DFT results

| Compound | Symmetry | Case | experimental value | Theory | Remark | Result |
|---|---|---|---|---|---|---|
| ScInO3 | P6_3/mmc, no. 194 | biaxial ε_∥ = +1.5%, (0001) plane | - | rev-vdW-DF2 | doubtful | hole effective mass (harmonic mean over directions) 0.649 m₀ |
| ZnYSbTe | R3m, no. 160 | - | - | DFT-HSE06 | - | calculated smallest valence-to-conduction band separation at the same k-point 0.86 eV |
| Rh6WTa | P4/mmm, no. 123 | - | - | DFT-r2SCAN | doubtful: it includes the strain energy of another functional's geometry | enthalpy of formation -0.42 eV per atom |
| Ba8PbP4 | I-4 | temperature: 300 | - | Boltzmann equation in PET-MAD, on a structure that the potential relaxed and DFT didn't | - | mean LTC at 300 K (phonon Boltzmann equation, machine-learned force field) 0.61 W m⁻¹ K⁻¹; lattice thermal conductivity along the most conductive direction at 300 K from the Boltzmann transport equation with a machine-learned potential 0.64 W m⁻¹ K⁻¹; lowest principal lattice thermal conductivity (LTC) at 300 K from a phonon BTE calculation with a machine learning potential (MLP) 0.59 W m⁻¹ K⁻¹; lattice thermal conductivity anisotropy ratio κ_max/κ_min at 300 K (BTE, machine-learned potential) 1.08; κ_L,avg (300 K, isotopically pure, BTE, MLIP) 0.61 W m⁻¹ K⁻¹; mean relative phonon linewidth at 300 K (BTE, machine-learning potential) 3.8 % |
| Tl2SnCl6 | I4/mmm | - | - | DFT-r2SCAN | - | average electron effective mass 0.48 m₀ |
| TlBa2O3Br | P-6m2 | - | - | DFT-r2SCAN | - | enthalpy of formation -2.13 eV per atom |
| cubic PbTiO3 | Pm-3m | - | PbTiO3 (P4mm): volume = 12.68 Å³/atom (298 K, diffraction) | DFT-PBE | - | V/N 12.5 A^3/atom |
| Co3Tl8Cl14 | C2/m, no. 12 | - | - | r2SCAN+U+rVV10 | - | calculated bandgap 2.76 eV |
| Li4Na2Br3Cl3 | Cm, no. 8 | - | - | DFT-PBEsol | - | V/N 24.8 A^3/atom |
| BaTeF6 | Pm | - | - | DFT-r2SCAN | - | total magnetic moment per atom 0.00 Bohr magnetons per atom |
| HfBaN2 | P4/nmm, no. 129 | - | - | DFT-r2SCAN | - | crystal density 7.96 g/cm³; signed distance to the hull of all other phases (positive above) -115 meV per atom |
| Gd2Co7-type Ni7La2 | - | double counting: fixed, kelvin: 600 | - | PBEsol+DMFT at 600 K with a fixed double counting, paramagnetic | - | paramagnetic DMFT band gap 0.0 eV; ratio of the DMFT effective mass to the band mass 1.7; DMFT Sommerfeld coefficient per mole of formula units 58.9 mJ/(mol K²); maximum persistent local moment μ_loc (one Cartesian component, paramagnetic DMFT) 0.2 μ_B; maximum root-mean-square z component of the instantaneous local moment in DMFT 1.03 μ_B |
| Ga2PtI8 | C2/m, no. 12 | - | - | DFT-HSE06 | - | calculated bandgap 2.45 eV |
| H10BPO9 | P1, no. 1 | - | - | r2SCAN+rVV10 | - | crystal density 2.04 g/cm³; signed distance to the hull of all other phases (positive above) 33 meV per atom; atomization energy per atom 4.25 eV per atom |
| EuZnSbF | P4/nmm | - | - | r2SCAN+rVV10 | - | V/N 20.8 A^3/atom |
| tribarium tungstate | P2_1/c, no. 14 | - | - | DFT-HSE06 | - | electronic dielectric constant 3.96; minimum optical phonon frequency at q = 0 57 cm-1; top of the phonon spectrum at Γ with the LO–TO correction applied 803 cm-1 |
| InSb2Se4Br | C2/m, no. 12 | two-dimensional crystal, thickness of 2 layers | - | MACE-MPA-0+D3(BJ) (machine-learned potential) | - | cleaving energy 0.47 J/m2 |
| BaBi3 | Pm-3m | - | - | DFT-PBEsol | - | thermal pressure coefficient at 300 K (PBEsol) 4.11 MPa/K; magnitude of the PBEsol isochoric thermal pressure coefficient γ_V at 300 K 4.11 MPa/K |
| Zr2FeAl3 | R-3m | transition: Curie | - | PBE linear response | - | Curie-Weiss temperature from linear response 253 K |
| scandium(I) chloride | R-3m, no. 166 | - | - | r2SCAN+rVV10 | - | calculated bandgap 0.00 eV |
| Na2O | Fm-3m | at 10 GPa | - | PBE+D3(BJ) | doubtful | hole effective mass (harmonic mean over directions) 5.832 m₀ |
| MgSnO3 | R3c | - | MgSnO3 (phase not stated): optical gap = 3.38 eV (film, direct allowed, spray-deposited from 1:1 Mg:Sn solution, annealed at 500 C, Tauc plot) | DFT-HSE06 | - | calculated bandgap 4.14 eV |
| TaLaSr2O6 | Pmm2, no. 25 | - | - | WC | doubtful | hole effective mass (harmonic mean over directions) 3.089 m₀ |
| matlockite-type barium fluoride chloride | - | - | - | DFT-r2SCAN | - | electronic dielectric constant 2.81; wavenumber of the softest optical phonon 82 cm-1; highest phonon frequency 337 cm-1 |
| LiFeO(AsO4) | P2/c | - | - | r2SCAN+U | - | crystal density 3.82 g/cm³; signed distance to the hull of all other phases (positive above) 193 meV per atom |
| PSBr3 | Pa-3, no. 205 | - | density = 2.85 g/cm³ (290 K) | r2SCAN+D4 | - | crystal density 3.23 g/cm³; signed distance to the hull of all other phases (positive above) -40 meV per atom |
| α-trisodium hexafluoroaluminate | - | - | volume = 11.75 Å³/atom (diffraction) | the RPA on the volume (on PBEsol's orbitals) | - | RPA atomic volume 11.70 A^3/atom |
| antimony(III) sulfide | Pnma, no. 62 | two-dimensional crystal, thickness of 3 layers | - | PBE+D3(BJ) | - | cleaving energy 0.58 J/m2 |
| HfCr2Ga4 | I4/mmm | - | - | DFT-r2SCAN | - | crystal density 8.55 g/cm³; signed distance to the hull of all other phases (positive above) 61 meV per atom; atomization energy per atom 3.75 eV per atom; DOS at the Fermi level 0.24 per eV per atom |
| lanthanum orthotantalate | P2/c, no. 13 | - | LaTaO4 (Cmc21): volume = 13.63 Å³/atom (diffraction) | DFT-r2SCAN | - | V/N 13.8 A^3/atom |
| NbTiCSe | P6_3mc, no. 186 | nonmagnetic calculation | - | DFT-PBE | - | incompressibility 169 GPa |
| WSSe | P-6m2, no. 187 | - | - | PET-OMat-S (machine-learned potential) | doubtful: it includes the strain energy of another functional's geometry | enthalpy of formation -0.65 eV per atom |